{"compound": "ScInF6", "space_group": "R-3, #148", "method": "r2SCAN+rVV10", "atomic volume [Å³ per atom]": 14.0}
{"compound": "hexagonal diamond elemental silicon", "system": "-3% (10-10) biaxial strain", "lab value": "unstrained Si (Fd-3m): volume 20.02 Å³/atom (298 K, diffraction)", "method": "PET-OMat-S (machine-learned potential)", "atomic volume [Å³ per atom]": 19.5}